* monoclinic Cs2Ce2NpS6 (C2/m, No. 12): r2SCAN+rVV10 mean Bader charge (Cs) 0.82 e, mean Bader charge (Ce) 1.89 e, mean Bader charge (Np) 2.05 e, mean Bader charge (S) -1.24 e
* orthorhombic ordered TiIn0.5Al1.5 (Cmmm, No. 65): PBEsol density of states within about 0.2 eV of the Fermi level 0.462 states/eV per atom, shear modulus (Hill average) 72.84 GPa, Young's modulus (Hill average) 178.6 GPa, Drude plasma energy (mean over directions) 3.704 eV, resistivity times mean free path, ρλ (mean over directions) 17.74 10⁻¹⁶ Ω m², Poisson's ratio (Hill average) 0.226
* ZnSeO3 (Pbca): PBEsol formation energy -1.1 eV per atom [experiment: ZnSeO3 (phase not stated): formation enthalpy = -155.9 kcal/mol (298 K)]
* cubic ordered Hg0.75Cd0.25F2 (Pm-3m, No. 221): r2SCAN formation energy -1.8 eV per atom
* haydeeite (Cu3Mg(OH)6Cl2): LAK lattice constant a 6.296 Å, lattice constant c 5.824 Å [experiment: a = 6.273, c = 5.747 Å (293 K, diffraction)]
* triclinic DyPSe4 (P-1, No. 2): r2SCAN+rVV10 (remark: 4f levels left out) energy above hull 0.0 meV/atom, density 5.26 g/cm³
* trigonal LaYPt2Ga2 (P-3m1, No. 164): r2SCAN formation energy -1.1 eV per atom
* orthorhombic YbRhCu (Imma, No. 74): r2SCAN field gradient Vzz (Rh) -9.88 ×10²¹ V/m², field gradient's asymmetry (Rh) 0.33, field gradient Vzz (Cu) -5.06 ×10²¹ V/m², field gradient's asymmetry (Cu) 0.55, quadrupole coupling size (Cu) 26.9 MHz, highest NQR line (Cu) 14.1 MHz
* CuPuCl6 (C2/m): r2SCAN+rVV10 volume 26 Å³ per atom
* monoclinic NaTlFe2Se4 (C2, No. 5), constrained to the NaTlFe2S4 lattice: r2SCAN (remark: doubtful: it relaxed to a cell whose proportions differ from the given one's by over 8%) largest spin moment on one atom 3.244 μB
* trigonal GaB3As3Sb (P3m1, No. 156): SCAN volume 17 Å³ per atom
* tetragonal Pd2CuBe (P4/mmm, No. 123): r2SCAN product of λ and the phonons' mean square energy in r2SCAN, with any correction for spin-orbit coupling 116 meV², logarithmic mean energy of the phonons that couple 17.8 meV
* trigonal VSiC2 (P3m1, No. 156), [11-20] axis strained uniaxially by -0.5%: LDA density of states within about 0.4 eV of the Fermi level 0.390 states/eV per atom
* trigonal TiNbCSn (P-3m1, No. 164), V_Nb^{0}, 32-atom supercell, referenced to the pure elements: PBEsol formation energy 2.9 eV
* Y4Mn5ZrO15 (P1): r2SCAN+U net magnetic moment 0.0 μB per atom
* monoclinic Fe2(OH)3Cl (C2/m, No. 12): HSE06 calculated band gap 3.1 eV
* tetragonal TiTaBi (P4/nmm, No. 129): r2SCAN density 12.31 g/cm³, mean distance to the nearest neighbour 2.892 Å, lattice constant a 3.605 Å, lattice constant c 9.090 Å, mean distance from Ta to its 10 nearest neighbours 2.996 Å
* ZrV2N3 (P4/nmm), on the lattice of ZrTi2N3: r2SCAN+SOC calculated band gap 0.0 eV
* monoclinic Zr2Nb2C3 (C2/m, No. 12), (001) facet: r2SCAN+rVV10 work function 3.7 eV
* rhombohedral BiLuO3 (R3c, No. 161): PBEsol calculated band gap 3.0 eV
* tetragonal Ti5Sb3 (I4/mcm, No. 140), (101) facet, 12.0 Å thick film: MS-B86bl (remark: doubtful: it includes the strain energy of another functional's geometry) surface energy 1.0 J/m²
* Rh7Al (Fm-3m), -1.5% biaxial strain in the (001) plane: PET-MAD-S 1.6 (machine-learned potential) energy relative to the unstrained cell 7.625 meV/atom, mean in-plane stress, positive in tension -6.145 GPa
* Sn4S3SeTe4 (P3m1), neutral Sn vacancy (site 1 of 4), 36-atom cell, from the pure elements: r2SCAN+D3(BJ) formation energy 1.6 eV
* monoclinic TaNi2Pt8 (C2/m, No. 12): r2SCAN states at the Fermi level 0.92 per eV per atom
* triclinic Li2Sr6Cr2ON8 (P-1, No. 2): r2SCAN quadrupole coupling size (Cr) 3.88 MHz, highest NQR line (Cr) 2.05 MHz, field gradient Vzz (O) -2.85 ×10²¹ V/m², field gradient's asymmetry (O) 0.95, quadrupole coupling size (O) 1.77 MHz, highest NQR line (O) 0.471 MHz
* PdSnS3 (C2/m), electrons: r2SCAN with spin–orbit coupling highest power factor over relaxation time (300 K) 6.7 ×10¹⁰ W/(m K² s), highest power factor over relaxation time (600 K) 22 ×10¹⁰ W/(m K² s), highest power factor over relaxation time (900 K) 39 ×10¹⁰ W/(m K² s)
* orthorhombic YCu5Zn7 (Imm2, No. 44): r2SCAN reflectance (450 nm) 54 %, reflectance (550 nm) 69 %, reflectance (633 nm) 73 %, reflectance (650 nm) 73 %
* tetragonal MgCd2WN4 (I-42m, No. 121): r2SCAN calculated band gap 1.7 eV
* sulvanite-type Cu3NbSe4, holes: r2SCAN with spin–orbit coupling Seebeck coefficient at 300 K (doping 1e+18 per cm³) 554 μV/K, Seebeck coefficient at 300 K (doping 1e+19 per cm³) 359 μV/K, Seebeck coefficient at 300 K (doping 1e+20 per cm³) 182 μV/K, Seebeck coefficient at 300 K (doping 1e+21 per cm³) 64 μV/K
* monoclinic Nd(SO4)(OH) (P2_1/c, No. 14), V_H: r2SCAN with HSE06 band edges emission width at 300 K (electron capture at charge 0) 0.79 eV
* YbSbI6 (C2): r2SCAN+rVV10 mean Bader basin volume (Yb) 16.2 Å³, mean Bader basin volume (Sb) 22.4 Å³, mean Bader basin volume (I) 48.2 Å³
* triclinic ordered Zn0.5Cd0.5AlBr4 (P1, No. 1): rVV10 mean electron effective mass 0.54 electron masses